r2SCAN+rVV10 run on CsCu2Br2Cl (Cmcm) finished: avg. Bader vol. (Cs) = 37.0 Å3, avg. Bader vol. (Cu) = 13.9 Å3, avg. Bader vol. (Br) = 35.4 Å3, avg. Bader vol. (Cl) = 25.4 Å3
DFT-HSE06 run on K2PdH3Cl (Amm2) finished: theoretical minimum direct energy gap = 3.602 eV, median optical transition energy = 8.773 eV
DFT-r2SCAN run on Ni2PtSi4 (R-3m, no. 166) finished: single-axis rms displacement u_rms (Ni, 298 K) = 0.069 angstrom, single-axis rms displacement u_rms (Pt, 298 K) = 0.082 angstrom, single-axis rms displacement u_rms (Si, 298 K) = 0.077 angstrom
DFT-r2SCAN run on lithium niobite (LiNbO2), 300 K finished: lattice thermal conductivity = 20 W/mK, isotopically pure lattice thermal conductivity = 21 W/mK, polycrystalline lattice thermal conductivity (100 nm grain size) = 16 W/mK, lattice thermal diffusivity α_L = 6.3 mm²/s, isochoric heat capacity Cv = 3.24 MJ/(m³ K), specific-heat-weighted anharmonic phonon linewidth in percent of frequency = 1.6
r2SCAN+U run on V2O3F3 (P1) finished: single-crystal elastic constant C45 = -2.0 GPa, single-crystal elastic constant C46 = 4.9 GPa, single-crystal elastic constant C56 = -15.3 GPa
r2SCAN with HSE06 band edges run on Ca3Al2Si3O12 (Ia-3d), O vacancy, in the growth that favours it most finished: energy of defect formation with the Fermi level at the gap centre = 1.64 eV
DFT-HSE06 run on Ca2SnO4 (calcium orthostannate) (Pbam, no. 55) finished: average volume per atom = 13.1 Å³/atom; vs lab value: volume 13.02 Å³/atom (diffraction)
DFT-r2SCAN run on CaBiMgO4 (Imma) finished: Ca-3d N(E_F) per eV per Ca atom = 0.056, Bi-6s N(E_F) per eV per Bi atom = 0.43, Bi-6p N(E_F) per eV per Bi atom = 0.003, O-2p N(E_F) per eV per O atom = 0.27
HSEsol+SOC run on Ta6AgPd3 (Amm2, no. 38), using the Ta6AgAu3 cell parameters finished: theoretical bandgap energy = 0.00 eV
r2SCAN+rVV10 run on amorphous B0.495C0.074N0.432:H (5 at.% H, 2.951 g/cm3) (remark: a learned potential made the glass) finished: high-frequency dielectric constant ε_∞ = 5.28, zero-frequency dielectric constant = 9.87
DFT-r2SCAN run on CsK3Sb2O5 (Cm, no. 8) finished: effective hole mass along a direction 13° from the a axis = 1.8 mₑ, hole mass 13° off the ab-plane normal = 4.4 mₑ, hole eff. mass (b direction) = 15 mₑ
r2SCAN+rVV10 run on AgHgSI (P212121) finished: single-crystal elastic constant C11 = 56.6 GPa, single-crystal elastic constant C12 = 21.4 GPa, single-crystal elastic constant C13 = 17.6 GPa, single-crystal elastic constant C22 = 36.8 GPa, single-crystal elastic constant C23 = 22.7 GPa, single-crystal elastic constant C33 = 33.8 GPa
r2SCAN+rVV10 run on CsAg2TiCl8 (P-1) finished: DOS effective mass m_d* of the conduction band = 7.1 mₑ, conduction band effective density of states N_c at 300 K = 4.7e+20 cm⁻³, energy offset of the next same-spin conduction band = 1.07 eV, hole effective mass m_p* = 2.2 mₑ, effective hole mass for density of states calculations = 4.6 mₑ, VB effective density of states at 300 K = 2.4e+20 cm⁻³
rMS-RPBEl run on La2PtRhP2 (P-6m2, no. 187) finished: average volume per atom = 20.8 Å³/atom
DFT-r2SCAN run on GeSi2 (Pm, no. 6), neutral Ge_i, 24-atom supercell, Si-rich conditions (remark: doubtful) finished: ΔE_f = 3.99 eV
DFT-r2SCAN run on Nb2VB4 (Immm, no. 71) finished: EFG V_zz (Nb) = -3.04 ×10²¹ V/m², Nb-site field-gradient asymmetry parameter = 0.82, magnitude of C_Q(Nb) = 23.6 MHz, maximum niobium nuclear quadrupole resonance (NQR) frequency = 3.70 MHz, EFG V_zz (V) = -3.44 ×10²¹ V/m², V-site field-gradient asymmetry parameter = 0.51
DFT-HSE06 run on 2H beta-CuCNS, +2.25% shear deformation between [0001] and [11-20] finished: theoretical bandgap energy = 3.49 eV; vs lab value: unstrained CuCNS (P63mc): band gap 3.6 eV
DFT-r2SCAN run on amorphous Hf73Si27 oxynitride with 48% N (remark: a learned potential made the glass) finished: zero-frequency dielectric constant = 18.9
DFT-PBEsol run on Al2PSb (Fdd2, no. 43), I-4-ordered finished: average volume per atom = 24.4 Å³/atom
G0W0 with spin-orbit coupling run on Mg2CdTe3 (Cc, no. 9) finished: theoretical bandgap energy = 3.02 eV
PBEsol+D3(BJ) run on B2PAs (I-42d), (110) surface, 6.6 Å film finished: valence band maximum below the vacuum level = 5.39 eV
BEEF-vdW run on Zr3Ni4Si4 (Immm, no. 71) (remark: doubtful: it includes the strain energy of another functional's geometry) finished: formation energy per atom = -0.87 eV atom⁻¹
r2SCAN with HSE06 band edges run on HfTiO4 (hafnium titanate) (P-1, no. 2), H_i (remark: further charges may be stable) finished: full width at half maximum of the emission band at 300 K for hole capture at charge 0 = 0.56 eV
r2SCAN+rVV10 run on C12H9NOS2 (P21/c, no. 14) finished: theoretical minimum direct energy gap = 2.823 eV